[r2SCAN with HSE06 band edges] La2GaN3 (C2/c), Mg on Ga's site (remark: further charges may be stable): charge-state transition level (0/-1) referenced to the VBM = 0.18 eV, charge-state transition level (0/-1) under the CBM = 2.45 eV
[r²SCAN] BN, Li interstitial migration, zinc-blende, 1+ charge state (remark: this method missed its lab check): E_mig for diffusion in three dimensions = 1.78 eV
[MVS] Ir₄Ta₂ScYSb₄ (No. 6): computed VBM–CBM gap = 1.08 eV
[r2SCAN-L] FeInPbF₆ (No. 156): volume per atom = 14.7 Å³/atom
[LDA (VWN)] Ti2AgAu (Pmm2), 1 + 1 superlattice (remark: doubtful: the result may owe much to the strain of another method's geometry): maximum local spin moment = 0.409 μ_B
[AM05] Na2WO4 (I-42m): mean high-frequency relative permittivity = 2.266, long-wavelength index of refraction (isotropic average) = 1.505, signed birefringence (n_ε − n_ω) = 0.022; vs experiment: Na2WO4 (Fd-3m): refractive index 1.679 (powder, at 589 nm, grain immersion)
[r²SCAN] Ca3Al2Ge4 (C2/m): real relative permittivity (n² − k²) at 633 nm = 11, ε_2 at 633 nm = 14
[r²SCAN] AlPt₃V₁₂ (No. 47): mean Bader charge on vanadium atoms = 0.60 e, mean Bader charge on platinum atoms = -2.31 e, mean Bader charge on aluminum atoms = -0.25 e
[r²SCAN] ZnNi₄Y₂P₃ (No. 115): real relative permittivity (n² − k²) at 633 nm = 0.93, ε_2 at 633 nm = 12
[r2SCAN+U shifted to the HSE06 gap] CrCdO₃ (No. 2): computed blueshift of the absorption onset from the bandgap = 0.13 eV, threshold energy for direct absorption of 10 per micrometer = 2.38 eV, optical absorption coefficient for vertical transitions at a wavelength of 589 nm = 1.6 per μm, ideal solar cell efficiency η (thickness L = 0.5 μm, direct absorption) = 19.0 %
[r2SCAN+rVV10] CuTlK₂Cl₄ (No. 63): energy above the hull (EAH) = 48 meV/atom, atomization energy per atom = 3.26 eV per atom, mass density = 3.65 g/cm3, E_form (SOC) = -1.540 eV per atom
[r²SCAN] Hf₆SiBi₂ (No. 189): DOS at the Fermi level (SOC included) = 0.53 per eV per atom
[r2SCAN+rVV10] C₆H₁₀Cl₂N₂ (No. 15): V_zz(N) = 3.01 ×10²¹ V/m², N quadrupolar asymmetry parameter η_Q = 0.18, N NQCC (absolute value) = 1.49 MHz, highest ν_NQR(N) = 1.18 MHz, V_zz(Cl) = -3.23 ×10²¹ V/m², Cl quadrupolar asymmetry parameter η_Q = 0.43
[r2SCAN+D3(BJ)-ATM] ordered Hg₀.₂₅Zn₀.₇₅S (No. 8), at a pressure of 0.5 GPa: volume per atom = 20.7 Å³/atom
[r2SCAN+rVV10] CuTeBr in bilayer form: W_sep = 0.33 J/m², k_s = 20.8 GPa/nm, interlayer distance between facing atomic planes = 2.595 Å
[r²SCAN] Ga₂CaTeO₆ (No. 15): conduction-band density-of-states effective mass = 3.3 m_e, conduction-band effective DOS at room temperature = 1.5e+20 cm^-3, spacing of the two lowest CBs = 0.63 eV, hole effective mass m_p* = 3.9 m_e, effective hole mass for density of states calculations = 9.4 m_e, 300 K effective density of valence-band states N_V = 7.2e+20 cm^-3